First-principles data

r²SCAN gives tetragonal IrPt2 in #139 a volume of 14.9 Å³ per atom.

r²SCAN gives La2PtN2 in I4/mmm a volume of 17.9 Å³ per atom.

r²SCAN gives tetragonal BCTh in #91 a volume of 15.2 Å³ per atom.

SCC-DFTB (tight binding) gives fcc silver a volume of 19.3 Å³ per atom. Experiment gives it a volume of 16.87 Å³/atom (diffraction).